DFT results

Q: What does PET-OMAD-S (machine-learned potential) give for Pb (Fm-3m, #225)?
A: The average linear CTE at 300 K is 31.50 ×10⁻⁶ K⁻¹, the heat-capacity-weighted average of the mode Grüneisen parameters at 300 K is 2.679, the C$_p$ at 300 K is 26.73 J/(mol K) and the third-law entropy at 298.15 K is 64.95 J/(mol K).
In experiments on it, the linear thermal expansion coefficient is 29 10⁻⁶/K (293 K, selected literature value), the Grüneisen parameter is 2.77 (293 K), the heat capacity is 6.4 cal/(mol K) (298 K) and the standard entropy is 15.51 cal/(mol K) (fcc, 298 K).

Q: What does PET-OMAD-S (machine-learned potential) give for cubic AsGa?
A: The average linear CTE at 300 K is 6.344 ×10⁻⁶ K⁻¹, the heat-capacity-weighted average of the mode Grüneisen parameters at 300 K is 0.709, the C$_p$ at 300 K is 46.88 J/(mol K) and the third-law entropy at 298.15 K is 67.50 J/(mol K).
When it is measured, the linear thermal expansion coefficient is 6.05 10⁻⁶/K (300 K, smoothed curve through literature data), the Grüneisen parameter is 0.72 (298 K), the heat capacity is 50.6 J/(mol K) (zincblende, 300 K) and the standard entropy is 64.2 J/(mol K) (zincblende, 298.15 K).

Task: estimate the PET-OMAD-S (machine-learned potential) result for stishovite (O$_2$Si) (P4$_2$/mnm, #136).
Answer: average linear CTE at 300 K 4.555 ×10⁻⁶ K⁻¹, heat-capacity-weighted average of the mode Grüneisen parameters at 300 K 1.258, C$_p$ at 300 K 42.81 J/(mol K) and third-law entropy at 298.15 K 25.296 J/(mol K)
Experiment gives it a linear thermal expansion coefficient of 8 10⁻⁶/K (stishovite, along a, 291 to 773 K), a Grüneisen parameter of 1.35 (stishovite, 298 K), a heat capacity of 42.3 J/(mol K) (stishovite) and a standard entropy of 6.13 cal/(mol K) (stishovite, 298 K).

Q: What does PET-OMAD-S (machine-learned potential) give for K4SeS (P4/mmm)?
A: The average linear CTE at 300 K is 27.38 ×10⁻⁶ K⁻¹, the heat-capacity-weighted average of the mode Grüneisen parameters at 300 K is 1.304, the C$_p$ at 300 K is 150.42 J/(mol K) and the third-law entropy at 298.15 K is 253.26 J/(mol K).

Q: What does PBEsol give for osbornite (NTi) (P = 5 GPa)?
A: The average linear CTE at 300 K is 6.053 ×10⁻⁶ K⁻¹, the heat-capacity-weighted average of the mode Grüneisen parameters at 300 K is 1.778, the C$_p$ at 300 K is 36.70 J/(mol K) and the third-law entropy at 298.15 K is 28.78 J/(mol K).
Measurements on NTi (B1-NaCl, Fm-3m) at ambient pressure find a linear thermal expansion coefficient of 9.4 10⁻⁶/K. Measurements on NTi (Fm-3m) at ambient pressure find a heat capacity of 37.04 J/(mol K) (298.16 K, 99.5% NTi) and a standard entropy of 7.24 cal/(mol K) (S(298.15 K) - S(0 K)).

Task: estimate the PET-OMAD-S (machine-learned potential) result for LuTi3H8 (Pm-3m).
Answer: average linear CTE at 300 K 8.834 ×10⁻⁶ K⁻¹, heat-capacity-weighted average of the mode Grüneisen parameters at 300 K 1.252, C$_p$ at 300 K 117.89 J/(mol K) and third-law entropy at 298.15 K 126.8 J/(mol K)

Q: What does PET-OMAD-S (machine-learned potential) give for B$_6$HfZr$_2$ (R-3m, #166)?
A: The average linear CTE at 300 K is 5.567 ×10⁻⁶ K⁻¹, the heat-capacity-weighted average of the mode Grüneisen parameters at 300 K is 1.360, the C$_p$ at 300 K is 150.84 J/(mol K) and the third-law entropy at 298.15 K is 121.86 J/(mol K).

Q: What does PBEsol give for rock salt BrK (Fm-3m, #225)?
A: The average linear CTE at 300 K is 38.55 ×10⁻⁶ K⁻¹, the heat-capacity-weighted average of the mode Grüneisen parameters at 300 K is 1.587, the C$_p$ at 300 K is 51.72 J/(mol K) and the third-law entropy at 298.15 K is 95.62 J/(mol K).
Experiment gives it a linear thermal expansion coefficient of 43 10⁻⁶/K (293 to 333 K), a Grüneisen parameter of 1.45, a heat capacity of 53.6 J/(mol K) (298 K) and a standard entropy of 95.9 J/(mol K) (cubic, 298 K).